DFT results

[r2SCAN+rVV10] AuRb2IBr6 in P2_1/c, #14: calculated least direct gap with spin-orbit coupling = 1.14 eV
[DFT-r2SCAN] CrCoAlB2 (chromium cobalt aluminum boride) in Amm2, #38: calculated band gap = 0.00 eV
[DFT-HSE06] B27-TiB: lattice constant a = 6.075 Å, lattice constant b = 3.033 Å, lattice constant c = 4.538 Å; vs observed: a = 6.14, c = 4.57 Å (polycrystal, Debye-Scherrer X-ray powder diffraction, on the paper's own axes)
[DFT-PBEsol] intermetallic Cu2Ni3Sn2 in C2/m, #12, +1.5% biaxial strain in the (001) plane: calculated band gap = 0.00 eV
[DFT-PBEsol] NiTeO4 in P-1, #2 (remark: doubtful: it relaxed to a cell whose proportions differ from the given one's by over 8%): largest spin moment on one atom = 1.441 μB
[r2SCAN+U] YBi3Cr4O12 in Pm: sizes of spin moments (with spin-orbit coupling, Cr) = 2.39 μB
[DFT-r2SCAN] La2Ir4Ga3Sb in P-4m2: resistivity times mean free path along worst axis = 53.1 ×10⁻¹⁶ Ω m²
[r2SCAN shifted to the HSE06 gap] Li8PuS6 (lithium plutonium sulfide) in R-3, #148: refractive index at long wavelengths = 2.16, electronic permittivity = 4.66, refractive index at 589 nm = 2.33, birefringence at long wavelengths = 0.050, birefringence at 589 nm = 0.112, onset of direct absorption at 1 per μm = 2.22 eV
[DFT-HSE06] HfZrO4 in Pc, Al on Hf's site next to Y on Hf's site, an ordered alloy: binding energy (positive if they attract) (Fermi level at mid-gap) = -0.02 eV, binding energy (positive if they attract) (Fermi level at the conduction band's bottom) = -0.02 eV
[r2SCAN+D3(BJ)+SOC] C8H6P2O2Te4 in P-1, #2, at 1.5 GPa: calculated band gap = 0.00 eV
[DFT-r2SCAN] intermetallic YPd4Ga2 in P4_2/mnm, #136: width of hyperbolic range = 0.00 eV, mean interband ε2 from 800 to 2500 nm = 41
[DFT-r2SCAN] MgZrTi2C in P4/mmm: mean Bader basin volume (Mg) = 6.7 Å³, mean Bader basin volume (Zr) = 24.1 Å³, mean Bader basin volume (Ti) = 17.2 Å³, mean Bader basin volume (C) = 18.3 Å³
[DFT-r2SCAN] Sc2ZrZn9 in R-3m: shear modulus = 55.2 GPa, Young's modulus = 140 GPa, Poisson ratio = 0.27, density = 6.68 g/cm³, hydrostatic bulk modulus = 101 GPa, universal anisotropy index = 0.14
[r2SCAN+rVV10] C8H7NO4S in P-1, #2: elastic constant (C45) = -3.4 GPa, elastic constant (C46) = 4.2 GPa, elastic constant (C56) = 0.1 GPa
[DFT-r2SCAN] CaMgPO4F in C2/c, #15: elastic constant (C44) = 34.4 GPa, elastic constant (C55) = 61.4 GPa, elastic constant (C66) = 42.0 GPa, elastic constant (C15) = 23.8 GPa, elastic constant (C25) = -1.7 GPa, elastic constant (C35) = -7.1 GPa
[WC] intermetallic LiScNiPb in F-43m, #216 (remark: without LO-TO splitting): top optical phonon = 389 cm-1
[DFT-HSE06] Hg2KSeBr8 in P-1, #2: sizes of the largest moments within atomic spheres (Se) = 0.43 μB
[EV93] ZnAl2Se4 in P-42m, +0.75% uniaxial strain along [110]: calculated band gap = 2.61 eV; vs observed: unstrained ZnAl2Se4 (I-4): band gap 3.68 eV (single crystal, 10 K, direct, from A exciton series limit, E||c, excitonic reflection spectra)
[r2SCAN with HSE06 band edges] Ga2Cu2TeS3 in C2, #5, silicon on the gallium site (remark: further charges may be stable): emission width at 300 K (hole capture at charge -1) = 0.36 eV
[rigid-ion Morse (force field)] Mg2GeO4 in Imma, #74, -1% uniaxial strain along [001]: lowest optical phonon at the zone centre (negative if imaginary) = 152.7 cm⁻¹
[r2SCAN+rVV10] α-BiBr: energy of formation = -0.53 eV/atom
[r2SCAN+rVV10] GdCrB4 (gadolinium chromium boride) in Pbam, #55: volume = 9.9 Å³/atom
[DFT-r2SCAN] Gd6BiO12 (gadolinium bismuth oxide) in R-3, #148: mean Bader charge (Gd) = 2.17 e, mean Bader charge (Bi) = 2.59 e, mean Bader charge (O) = -1.30 e
[rMS-RPBEl] ZnHg2CdTe2S2 in Cm, #8 (remark: doubtful: it includes the strain energy of another functional's geometry): energy of formation = -0.27 eV/atom
[DFT-r2SCAN] CoZnSr2O2S2 in P3m1, #156: electrons per atom (filled shells, Zn 3d) = 10, band centre from the valence band top (filled shells, Zn 3d) = -6.47 eV, electrons per atom (filled shells, Co 3d) = 7.4, band centre from the valence band top (filled shells, Co 3d) = -2.29 eV, electrons per atom (filled shells, O 2p) = 5.3, band centre from the valence band top (filled shells, O 2p) = -2.57 eV
[r2SCAN+U] Sr2Pb2CuFeO6 in Pmc21: elastic constant (C44) = 40.4 GPa, elastic constant (C55) = 19.5 GPa, elastic constant (C66) = 17.6 GPa
[r2SCAN+SOC] ZrGe2F8 in C2/m, electrons: highest power factor over relaxation time (300 K) = 13 ×10¹⁰ W/(m K² s), highest power factor over relaxation time (600 K) = 14 ×10¹⁰ W/(m K² s), highest power factor over relaxation time (900 K) = 13 ×10¹⁰ W/(m K² s)
[DFT-r2SCAN] Y6AuP2Se3 in C2/m: mean Bader charge (Y) = 1.79 e, mean Bader charge (Au) = -2.08 e, mean Bader charge (P) = -2.03 e, mean Bader charge (Se) = -1.52 e
[DFT-r2SCAN] Zn3TiO5 (zinc titanium oxide) in Pmn2_1, #31: density = 5.41 g/cm³, energy above competing phases = 30 meV/atom, cohesive energy = 4.77 eV/atom
[DFT-PBEsol] intermetallic Ti3ReNi2 in P4/mmm, #123, -3% uniaxial strain along [100] (remark: doubtful): energy relative to the unstrained cell = 8.043 meV/atom
[r2SCAN+U] YNiPuO6 (yttrium nickel plutonium oxide) in P-31c, #163: sizes of spin moments (with spin-orbit coupling, Ni) = 1.67 μB, sizes of spin moments (with spin-orbit coupling, Pu) = 1.07 μB
[r2SCAN+rVV10] Cs4HCl2F in P2/m, #10: energy above hull = 39 meV/atom, cohesive energy = 3.06 eV/atom, density = 3.77 g/cm³